DFT results

When K3Ta(O2)4 in I-42m, No. 121 is calculated with HSE, the volume is 15.6 Å³ per atom. When C4H8N10O4 in P2_1/c, No. 14 is calculated with r2SCAN+rVV10, the volume is 9.3 Å³ per atom. In the lab, it shows a volume of 10.07 Å³/atom (296 K, diffraction).